According to HSE, tricesium hexafluoroaluminate (Cs3AlF6) (space group I4/mmm, No. 139) has a calculated bandgap energy of 7.65 eV.

At the LDA level, Mo4Ag (space group I4/m, No. 87) (remark: doubtful: it includes the strain energy of another functional's geometry) shows an enthalpy of formation of 0.36 eV per atom.

According to r²SCAN, Zn2Sn2Se3Te (space group P4mm) has a ρ of 6.142 g cm⁻³, an average distance from each atom to its closest neighbor of 2.650 Å, an a of 4.154 Å, a c-axis lattice parameter of 11.48 Å and an average Zn-site bond length (6 nearest neighbors) of 2.831 Å.

According to r2SCAN+rVV10 shifted to the HSE06 gap, RbPH (space group P1, No. 1) has a 589 nm refractive index along an indicatrix axis inclined at 36° to b of 1.86, a n (λ = 589 nm, E at 9° to a) of 1.88 and a n(589 nm) at 47° from c of 2.11.

At the r²SCAN level, Ra2EuBiO6 (space group C2/m, No. 12) shows a DOS effective mass m_d* of the conduction band of 5.2 m_e, an effective density of states at the conduction band edge at 300 K of 3e+20 cm^-3, a ΔE to next CB (same spin) of 0.10 eV, a hole eff. mass of 2.1 m_e, a density of states effective mass of holes of 2.8 m_e and an effective density of states in the valence band at 300 K of 1.2e+20 cm^-3.

According to r²SCAN, Ni3Pt7 (space group P4/mmm) (remark: the magnetic order is undecided) has a total magnetic moment per atom of 0.00 μB/atom.

At the r²SCAN level, BaRh2Ga (space group R-3m, No. 166) shows a Ga 4p orbital occupancy per atom of 2.3 and a Ga 4p-band center vs. E_F (occupied states) of -2.90 eV.

According to r²SCAN, Cu3SbSe3 (space group Pnma) has a bulk-to-shear modulus ratio of 2.67, a speed of sound (longitudinal) of 3.72 km s⁻¹, a transverse acoustic velocity of 1.86 km s⁻¹, a mean sound velocity v_m of 2.09 km s⁻¹, a Debye temp. of 226 K and a minimum lattice thermal conductivity κ_min of 0.55 W/(m K).

According to r²SCAN, Y4Ni2SnGe4 (space group C2/m, No. 12) has a spectral position of the reflectivity minimum of 470 nm and a R at the reflectance dip of 44 %.

At the r2SCAN+rVV10 level, szomolnokite (FeSO4·H2O) (space group C2/c) shows an a of 6.997 Å, a unit-cell parameter b of 7.543 Å, a c-axis lattice parameter of 7.518 Å and an angle β between lattice vectors a and c of 116.37 °. When FeSO4·H2O (C2/c) is measured, a = 7.086, b = 7.554, c = 7.78 Å (monoclinic kieserite type (alpha), single crystal, 293 K, C2/c setting, single-crystal XRD, on the paper's own axes).

According to r²SCAN, Zn2SnGeN4 (space group I-4, No. 82) has a maximum polar-mode LO frequency ω_LO of 756 1/cm.

According to r²SCAN, V4ZnC2Sb (space group P-6m2, No. 187) has a stiffness coefficient c11 of 275 GPa, a stiffness coefficient c12 of 106 GPa, a stiffness coefficient c13 of 92.7 GPa, a stiffness coefficient c33 of 253 GPa and a stiffness coefficient c44 of 75.0 GPa.